Computed values

Calculations on RbCaCoCl5 in C2/c with HSE06 hybrid DFT yield a theoretical energy gap of 4.8 eV.
With rVV10, we obtain for Hf3Ti2SSe9 in P3m1 a formation energy of -1.2 eV atom⁻¹.
Calculations on BaScS2F in P4/mmm with r2SCAN meta-GGA yield a maximum polar-mode LO frequency ωLO of 471 cm⁻¹.
With GGA-PBEsol, we obtain for Zn5S2Te3 in I-4m2 (remark: without LO-TO splitting) a highest Γ-point phonon frequency of 282 cm⁻¹.
Calculations on Sr2Pt in Fm-3m with r2SCAN meta-GGA yield a L* (CIELAB colour) of 87, an a* of -15, a CIELAB b* of 23 and a C*ab of 27.
Calculations on the (100) surface of La12Ni6Ga in Im-3 (no spin) with r2SCAN meta-GGA yield a work function of 3.0 eV.
With r2SCAN+DMFT at 600 K with a fixed double counting, paramagnetic, we obtain for FeNiSi in Pnma (double counting: fixed, kelvin: 600) a band gap of the paramagnetic state from DMFT of 0.0 eV.
With r2SCAN meta-GGA, we obtain for the (001) surface plane of AgAlCl4 (silver tetrachloroaluminate) in I-4 a surface energy of 0.1 J/m².
Calculations on Ca2MnWO6 in R3 (300 K) with r2SCAN+U yield a phonon thermal conductivity along the a axis of 4.0 W/m·K, a lattice thermal conductivity along the b axis of 4.0 W/m·K and a LTC along the c-axis of 3.3 W/m·K.
Calculations on InHf3N2 in P63/mmc with r2SCAN, from the Fermi surface yield a mean free-carrier plasma frequency ωpl of 2.96 eV.
In the lab, CsCuO2 (Cmcm) shows a volume of 21.59 Å³/atom (diffraction). With r2SCAN+U, we obtain for CsCuO2 in R-3 a mean atomic volume of 20 Å3/atom.
With r2SCAN meta-GGA, we obtain for Mg3Pt4B3 in I-43d a wavelength of the reflectance dip of 390 nm and a reflectance at the dip of 44 %.
With r2SCAN meta-GGA, we obtain for cubic boron monoarsenide (remark: signs depend on the cell's orientation) a lattice contribution to the linear electro-optic coefficient r41 of -0.16 pm/V.
With r2SCAN+U, we obtain for Ba2Ti6O13 in C2/m a theoretical lowest direct bandgap of 0.86 eV.
Calculations on NaW2O5(AsO4) in P212121 with r2SCAN meta-GGA yield an elastic stiffness constant C44 of 53.6 GPa, an elastic stiffness constant C55 of 55.2 GPa and an elastic stiffness constant C66 of 49.0 GPa.
With r2SCAN+U, we obtain for Mg30ZnTiO32 in P4/mmm a ΔE_hull of 39 meV atom⁻¹ and a calculated density of 3.75 g/cc.
Calculations on Ba2SbAs2 in P4/mbm with r2SCAN+rVV10 yield an imaginary part of the dielectric constant due to interband transitions at 3 eV of 8.4 and an imaginary part of the dielectric constant due to interband transitions at 5 eV of 6.3.
With r2SCAN meta-GGA, we obtain for the (110) surface plane of CuB4O7 (copper tetraborate) in Cmcm (BO-terminated, with 3 O beneath) a local magnetic moment of the topmost Cu atoms of 0.70 Bohr magnetons.
With r2SCAN+rVV10, we obtain for a neutral Cu_i center in ordered PtSSe0.5Te0.5 in Cm (supercell size: 36 atoms) a largest displacement of a host atom of 0.138 Å.
With r2SCAN meta-GGA, we obtain for Cr2Fe5 in I4/mmm a Cr 3d orbital occupancy per atom of 5.1, a mean energy of the filled chromium 3d states measured from the Fermi level of -2.85 eV, a Fe 3d orbital occupancy per atom of 6.7 and a mean energy of the filled iron 3d states measured from the Fermi level of -2.68 eV.
Calculations on 99Ru Mössbauer spectroscopy of Ta3RuRh2 in P4/mmm with r2SCAN meta-GGA yield a Ru Mössbauer shift δ (w.r.t. Ru metal) of 0.09 mm/s, a signed quadrupole coupling constant (QCC) of Ru of 0.46 mm/s, an EFG Vzz (Ru) of 5.91 ×10²¹ V/m² and an asymmetry parameter η of the Ru EFG tensor of 0.00.
Calculations on LaF3 (lanthanum trifluoride) in P6_3cm with r2SCAN meta-GGA yield a nearest-neighbour bond length d(La–F) of 2.40 Å.
Calculations on Li3CaB6C6 in P-31m with r2SCAN meta-GGA yield an energy relative to the most stable decomposition products of 61 meV atom⁻¹ and a density of states at the Fermi level of 0.19 per eV per atom.
Experiment gives PuOBr (P4/nmm) a density of 9.07 g/cm³ (tetragonal, PbFCl type) and a formation enthalpy of -872.8 kJ/mol. With r2SCAN meta-GGA, we obtain for PuOBr (plutonium(III) oxybromide) in P4/nmm a ΔE_hull of 0.0 meV atom⁻¹, a crystal binding energy relative to isolated atoms of 5.39 eV atom⁻¹, a calculated density of 8.57 g/cc and a formation energy E_f calculated with spin–orbit coupling (SOC) of -2.892 eV atom⁻¹.